By experiment, one obtains for Ti4Ni2O (Fd-3m, 112 atoms per cell, X-ray and neutron powder diffraction) a volume of the conventional unit cell of 1454 Å³.

Measurements on Na2Mg5P4O16 (P-1, Z = 1, 297 K, diffraction) yield a volume of the conventional unit cell of 302.8 Å³.

Measurements on Ca (fcc, Fm-3m, 4 atoms per cell, 298 K) yield a volume of the conventional unit cell of 174.7 Å³.

Measurements on Fe2CuO4 (spinel, Fd-3m, 56 atoms per cell) yield a volume of the conventional unit cell of 590.6 Å³.

By experiment, one obtains for TiPd3 (Pm-3m, Z = 1, diffraction) a volume of the conventional unit cell of 55.74 Å³.

By experiment, one obtains for Fe4N (γ, Pm-3m, Z = 1, powder, in multiphase product, ammonia at 450 C, X-ray diffraction) a volume of the conventional unit cell of 54.82 Å³.

By experiment, one obtains for NaFe2As2 (ThCr2Si2 type, I4/mmm, 10 atoms per cell, metastable) a volume of the conventional unit cell of 180.5 Å³.

Measurements on V2AlC (P63/mmc, Z = 2, polycrystal, powder X-ray diffraction) yield a volume of the conventional unit cell of 96.65 Å³.